First-principles data

VRh4Pt2 in C2/m / r²SCAN / partial DOS of V 3d states at EF per eV and V atom 0.86 / partial DOS of Rh 4d states at EF per eV and Rh atom 0.99 / partial DOS of Pt 5d states at EF per eV and Pt atom 0.50
Pd₂HfSb in P6₃/mmc / r²SCAN / elastic tensor component C11 224 GPa / elastic tensor component C12 164 GPa / elastic tensor component C13 110 GPa / elastic tensor component C33 184 GPa / elastic tensor component C44 42.2 GPa
Y3Se2 in R-3m / r2SCAN+rVV10 / formation energy -1.64 eV/atom
Cs₂AsOF₅ in I4mm / r2SCAN+SOC / spin splitting of the valence band 0.00 meV / conduction-band spin splitting 0.00 meV
MgHf₂Co₂Ir₂Al in P-4m2 / r²SCAN / bare plasma frequency ωpl 3.89 eV / Fermi velocity vF (rms) 5.79 ×10⁵ m/s / bulk resistivity × electron mean free path 20.1 ×10⁻¹⁶ Ω m² / minimum unscreened plasma frequency 3.88 eV / largest principal plasma frequency 3.90 eV / resistivity scaling figure of merit ρλ for the best axis 19.8 ×10⁻¹⁶ Ω m²
Ba₄HfTi₃O₁₂ in I4mm, holes / r2SCAN+SOC / Seebeck coefficient at 900 K and a carrier concentration of 1e+18 cm⁻³ 792 μV/K / Seebeck coefficient at 900 K and a carrier concentration of 1e+19 cm⁻³ 594 μV/K / Seebeck coefficient at 900 K and a carrier concentration of 1e+20 cm⁻³ 397 μV/K / Seebeck coefficient at 900 K and a carrier concentration of 1e+21 cm⁻³ 208 μV/K
Cs₂Rb₃IrO₆ in C2/m / r²SCAN / absolute local spin moment on Ir including SOC 0.70 μ_B / total ms (with SOC) 1.86 μB per formula unit
Mg₂AlB₄O(0001) in R-3m / r²SCAN / surface energy per unit area 0.89 J m-2
Y₂PbTe in P4/mmm, temperature: 300 / r2SCAN+rVV10 (remark: without scattering by electrons; metallic, and in good metals electrons carry most of the heat; the lattice part leaves out scattering by electrons, so may be too high) / LTC in the direction of easiest heat flow at 300 K from the phonon Boltzmann equation at the r2SCAN level 21.20 W/m·K / Tr(κL)/3 of the isotopically pure material at 300 K (BTE, r2SCAN functional) 21.05 W/m·K / lattice thermal conductivity along the a axis at 300 K from the Boltzmann transport equation with r2SCAN 20.41 W/m·K / b-axis lattice thermal conductivity at 300 K from the Boltzmann transport equation with r2SCAN 20.41 W/m·K / phonon thermal conductivity along the c axis at 300 K from r2SCAN Boltzmann transport calculations 21.20 W/m·K
Ti₂AuN MAX phase / r²SCAN / volume per atom 13.3 Å³ per atom
Na₃U₃TaN₈ in R-3m / r²SCAN / electron density-of-states effective mass 15 m₀ / effective density of states for electrons at T = 300 K 1.5e+21 per cm³ / separation between the lowest conduction band and the next one of the same spin 0.00 eV / effective mass of holes 37 m₀ / DOS effective mass m*_DOS (holes) 27 m₀ / effective valence band density of states (300 K) 3.5e+21 per cm³
cuprite (Cu₂O), +4.5% shear deformation between [110] and [001] / DD-r2SCANH / calculated band gap 1.75 eV; vs experimental value: unstrained Cu2O (cuprite, Pn-3m): band gap 2.17 eV
TiFePtAl in F-43m / r²SCAN / real part of the dielectric function at 633 nm 8.3 / imaginary relative permittivity (2nk) at 633 nm 20
YSc₂Sb in Cmcm / r2SCAN+rVV10 / max. atomic-sphere spin moment ms 0.40 μ_B / energy of the lowest competing magnetic order relative to the lowest altermagnetic order -8.0 meV per magnetic atom
CuIr₃ in Cmmm / GGA-PBEsol / a-axis lattice constant 5.313 Å / cell parameter along the b axis 7.657 Å / lattice parameter c 2.670 Å / density 19.57 g/cm³ / average nearest-neighbor distance 2.657 Å / distance from copper to the closest atom in its first coordination shell 2.657 Å
Zr₄C₃N in R-3m / r²SCAN / elastic tensor component C11 479 GPa / elastic tensor component C12 118 GPa / elastic tensor component C13 118 GPa / elastic tensor component C33 469 GPa / elastic tensor component C44 183 GPa / elastic tensor component C14 -1.7 GPa